crystal  symmetry  case  expt.  functional  remark  result
N$_5$Ta$_4$  #87  -  a = 6.835, c = 4.272 Å  r2SCAN  -  a-axis lattice constant 6.872 Å; c-axis length 4.274 Å; crystallographic density D$_x$ 13.06 g/cm³; mean nearest-neighbour (NN) spacing 2.107 Å
CaK$_2$Se$_4$Sn  #121  -  -  r2SCAN+rVV10  -  m$_e$* 0.41 m_0
Ba$_6$O$_8$Th  #225  temperature: 300  -  Boltzmann equation in the hybrid HSE06  -  HSE06-BTE average phonon linewidth normalized by frequency at 300 K 8.88 %
Li(NH3)At  P21  -  -  r2SCAN+rVV10 shifted to the HSE06 gap  -  direct optical absorption onset E$_{onset}$ at 1 μm⁻¹ 4.29 eV; calculated excess of the optical onset over the energy gap 0.08 eV; direct optical absorption onset E$_{onset}$ at 10 μm⁻¹ 4.99 eV; absorption coefficient at 589 nm from direct transitions 0.00 per μm; η$_{max}$ of an ideal 0.5 μm thick solar cell (direct transitions only) 0.0 %
(102)-oriented AlPt$_2$Zn surface  #123  AlPt2Zn-terminated, with AlPt2Zn beneath  -  r2SCAN  -  half the trace of the surface stress tensor (tensile positive) 3.9 N/m
wurtzite MgSe  P63mc  +1.2% biaxial strain in the (11-20) plane  -  r2SCAN  without LO-TO splitting  top zone-centre optical mode 297 1/cm
RhTa$_8$  #139  -  -  r2SCAN  -  ΔE$_f$ -0.17 eV atom⁻¹
Cl$_6$Eu$_4$O  #186  -  -  r2SCAN+rVV10  -  EFG tensor eigenvalue V$_{zz}$ for O 0.64 ×10²¹ V/m²; asymmetry parameter of the electric field gradient at O 0.00; unsigned quadrupole coupling constant (QCC) of O 0.393 MHz; position of the highest-frequency peak in the oxygen NQR spectrum 0.118 MHz
Cu$_2$GeO$_4$  #88  transition: Néel  Cu2GeO4 (spinel, I41/amd): Curie-Weiss temperature -89 K  HSE06 fit to orders  -  paramagnetic Curie temperature θ$_p$ by energy-mapping analysis with HSE06 -102 K
Nb$_6$Ni$_6$Ta  #166  -  -  r2SCAN  -  N_5d(E$_F$) of Ta in states/(eV·Ta atom) 0.51; N_4d(E$_F$) of Nb in states/(eV·Nb atom) 0.95; N_3d(E$_F$) of Ni in states/(eV·Ni atom) 0.72
(001)-oriented Ge$_2$SiSn surface  #122  terminated by 2 Ge, with SnSi beneath, from the bulk band edges  -  r2SCAN  -  surface IP 4.66 eV
FeInRh$_2$  #123  P4/mmm ordering, 33% unlike pairs  -  PET-OMat-S (machine-learned potential)  -  volume per atom 15.2 Å³/atom
AlMn$_3$Rh$_4$  #47  -  -  r2SCAN  -  EFG tensor eigenvalue V$_{zz}$ for Al -0.69 ×10²¹ V/m²; asymmetry parameter of the electric field gradient at Al 0.14; unsigned quadrupole coupling constant (QCC) of Al 2.43 MHz; position of the highest-frequency peak in the aluminum NQR spectrum 0.726 MHz
Mg$_2$O$_5$Zn$_3$  #5  -  -  PBEsol  -  average ε$_∞$ 4.028; mean long-wavelength refractive index 2.007
BaCoO$_6$SrW  #216  neutral Sr vacancy, pure-element reservoirs, 40-atom supercell  -  N12  not the ground state; doubtful: it includes the strain energy of another functional's geometry  E$_f$ 6.62 eV
Ge$_2$Ni$_3$  #166  -  -  PBEsol  -  electronic density of states near the Fermi level (within about 0.2 eV) 0.582 states/eV per atom
CeMoN3  Pnma  -  -  r2SCAN  -  ΔE$_f$ -1.10 eV atom⁻¹
melt-quenched amorphous tin gallium zinc indium oxide (Sn$_{0.47}$Ga$_{0.25}$Zn$_{0.23}$In$_{0.05}$O$_{1.62}$)  -  -  -  r2SCAN  a learned potential made the glass  static dielectric constant 13.437
Ca4NiO6  R-3c  Sc substituting for Ca (8-fold site), 6.25% Sc  -  PBEsol+DMFT  -  maximum dynamically screened moment of a d shell in the paramagnetic state 0.651 μ_B; instantaneous d-shell moment (maximum over sites) 1.255 μ_B
(100)-oriented In$_4$PdSr surface  #11  film 4.4 angstroms in thickness  -  r2SCAN  -  electron work function 3.66 eV
KMgO$_9$P$_3$  #188  -  -  r2SCAN  -  hull distance 6 meV atom⁻¹; cohesive energy E$_c$ 5.29 eV atom⁻¹; crystallographic density D$_x$ 2.67 g/cm³
AsMgPSi  #9  -  -  HSE06+SOC  -  intrinsic σ/τ at 900 K 4.4e-05 ×10¹⁸ per Ω m s
CrNiPdPt  #10  -  -  PBEsol  not the ground state  ΔE$_f$ 0.05 eV atom⁻¹
MnO$_6$Pd$_2$  #162  -  -  r2SCAN+rVV10  -  one-dimensional rms displacement of Mn atoms at 298 K 0.069 Å; one-dimensional rms displacement of Pd atoms at 298 K 0.065 Å; one-dimensional rms displacement of O atoms at 298 K 0.078 Å